Calculated properties

r²SCAN gives D88 Zr<sub>5</sub>Si<sub>3</sub> a vibrational entropy (50 K) of 12.0 J/(mol K), a vibrational entropy (100 K) of 57.6 J/(mol K), a vibrational entropy (200 K) of 150.4 J/(mol K), a vibrational entropy (298 K) of 219.2 J/(mol K), a vibrational entropy (600 K) of 351.2 J/(mol K) and a vibrational entropy (1000 K) of 452.0 J/(mol K).
r²SCAN predicts that PrZnSbO in P4/nmm, no. 129 has a vibrational entropy (50 K) of 20.0 J/(mol K), a vibrational entropy (100 K) of 54.0 J/(mol K), a vibrational entropy (200 K) of 105.2 J/(mol K), a vibrational entropy (298 K) of 140.0 J/(mol K), a vibrational entropy (600 K) of 206.8 J/(mol K) and a vibrational entropy (1000 K) of 256.8 J/(mol K).
r²SCAN gives ordered ZnGe<sub>0.5</sub>Si<sub>0.5</sub>P<sub>2</sub> in I-4, no. 82 a vibrational entropy (50 K) of 7.2 J/(mol K), a vibrational entropy (100 K) of 26.8 J/(mol K), a vibrational entropy (200 K) of 66.4 J/(mol K), a vibrational entropy (298 K) of 98.0 J/(mol K), a vibrational entropy (600 K) of 161.6 J/(mol K) and a vibrational entropy (1000 K) of 211.6 J/(mol K).
r²SCAN predicts that Cu2(OH)3Cl in Pnma has a vibrational entropy (50 K) of 11.7 J/(mol K), a vibrational entropy (100 K) of 43.2 J/(mol K), a vibrational entropy (200 K) of 103.5 J/(mol K), a vibrational entropy (298 K) of 153.9 J/(mol K), a vibrational entropy (600 K) of 266.4 J/(mol K) and a vibrational entropy (1000 K) of 361.8 J/(mol K).
r2SCAN+rVV10 gives CaSc<sub>2</sub>Se<sub>4</sub> in P2/m, no. 10 a vibrational entropy (50 K) of 21.0 J/(mol K), a vibrational entropy (100 K) of 77.0 J/(mol K), a vibrational entropy (200 K) of 171.5 J/(mol K), a vibrational entropy (298 K) of 235.2 J/(mol K), a vibrational entropy (600 K) of 353.5 J/(mol K) and a vibrational entropy (1000 K) of 441.7 J/(mol K).
r²SCAN predicts that TiPtGa in P6<sub>3</sub>/mmc, no. 194 has a vibrational entropy (50 K) of 11.7 J/(mol K), a vibrational entropy (100 K) of 36.9 J/(mol K), a vibrational entropy (200 K) of 77.7 J/(mol K), a vibrational entropy (298 K) of 105.3 J/(mol K), a vibrational entropy (600 K) of 156.0 J/(mol K) and a vibrational entropy (1000 K) of 193.8 J/(mol K).
r²SCAN predicts that half-Heusler MnPtSn in F-43m has a vibrational entropy (50 K) of 14.7 J/(mol K), a vibrational entropy (100 K) of 43.5 J/(mol K), a vibrational entropy (200 K) of 87.0 J/(mol K), a vibrational entropy (298 K) of 115.2 J/(mol K), a vibrational entropy (600 K) of 166.5 J/(mol K) and a vibrational entropy (1000 K) of 204.6 J/(mol K).
r²SCAN gives K<sub>3</sub>Si(NO<sub>3</sub>)F<sub>6</sub> in P6<sub>3</sub>/mmc, no. 194 a vibrational entropy (50 K) of 43 J/(mol K), a vibrational entropy (100 K) of 123 J/(mol K), a vibrational entropy (200 K) of 251 J/(mol K), a vibrational entropy (298 K) of 347 J/(mol K), a vibrational entropy (600 K) of 550 J/(mol K) and a vibrational entropy (1000 K) of 715 J/(mol K).
r²SCAN gives ScNiAl<sub>2</sub> in Cmcm, no. 63 a vibrational entropy (50 K) of 3.6 J/(mol K), a vibrational entropy (100 K) of 22.0 J/(mol K), a vibrational entropy (200 K) of 65.2 J/(mol K), a vibrational entropy (298 K) of 98.8 J/(mol K), a vibrational entropy (600 K) of 164.0 J/(mol K) and a vibrational entropy (1000 K) of 214.0 J/(mol K).
r2SCAN+rVV10 gives CaMn<sub>2</sub>Bi<sub>2</sub> in P-3m1, no. 164 a vibrational entropy (50 K) of 37.5 J/(mol K), a vibrational entropy (100 K) of 90.5 J/(mol K), a vibrational entropy (200 K) of 165.5 J/(mol K), a vibrational entropy (298 K) of 212.5 J/(mol K), a vibrational entropy (600 K) of 298.5 J/(mol K) and a vibrational entropy (1000 K) of 361.5 J/(mol K).
r²SCAN predicts that topaz (Al<sub>2</sub>SiO<sub>4</sub>F<sub>2</sub>) has a vibrational entropy (50 K) of 1.8 J/(mol K), a vibrational entropy (100 K) of 13.5 J/(mol K), a vibrational entropy (200 K) of 57.6 J/(mol K), a vibrational entropy (298 K) of 105.3 J/(mol K), a vibrational entropy (600 K) of 226.8 J/(mol K) and a vibrational entropy (1000 K) of 331.2 J/(mol K). Measurements on it find a standard entropy of 105.4 J/(mol K) (topaz, 298.15 K, adiabatic calorimetry).
r²SCAN gives CdSiAsP in I212121 a vibrational entropy (50 K) of 15.6 J/(mol K), a vibrational entropy (100 K) of 41.2 J/(mol K), a vibrational entropy (200 K) of 85.6 J/(mol K), a vibrational entropy (298 K) of 118.8 J/(mol K), a vibrational entropy (600 K) of 184.0 J/(mol K) and a vibrational entropy (1000 K) of 234.0 J/(mol K).
r2SCAN+rVV10 gives double perovskite Cs<sub>2</sub>LiLuCl<sub>6</sub> a vibrational entropy (50 K) of 68 J/(mol K), a vibrational entropy (100 K) of 169 J/(mol K), a vibrational entropy (200 K) of 313 J/(mol K), a vibrational entropy (298 K) of 406 J/(mol K), a vibrational entropy (600 K) of 576 J/(mol K) and a vibrational entropy (1000 K) of 702 J/(mol K).
r²SCAN gives Ba3ZnSb2O9 in P-3m1 a vibrational entropy (50 K) of 26 J/(mol K), a vibrational entropy (100 K) of 99 J/(mol K), a vibrational entropy (200 K) of 244 J/(mol K), a vibrational entropy (298 K) of 360 J/(mol K), a vibrational entropy (600 K) of 594 J/(mol K) and a vibrational entropy (1000 K) of 778 J/(mol K).
r²SCAN gives BaSi<sub>2</sub> in P4<sub>3</sub>32, no. 212 a vibrational entropy (50 K) of 11.4 J/(mol K), a vibrational entropy (100 K) of 33.0 J/(mol K), a vibrational entropy (200 K) of 70.2 J/(mol K), a vibrational entropy (298 K) of 96.3 J/(mol K), a vibrational entropy (600 K) of 146.1 J/(mol K) and a vibrational entropy (1000 K) of 183.9 J/(mol K).
r²SCAN gives Cu2CdSiTeSe3 in Cm a vibrational entropy (50 K) of 48.0 J/(mol K), a vibrational entropy (100 K) of 121.6 J/(mol K), a vibrational entropy (200 K) of 230.4 J/(mol K), a vibrational entropy (298 K) of 303.2 J/(mol K), a vibrational entropy (600 K) of 438.4 J/(mol K) and a vibrational entropy (1000 K) of 539.2 J/(mol K).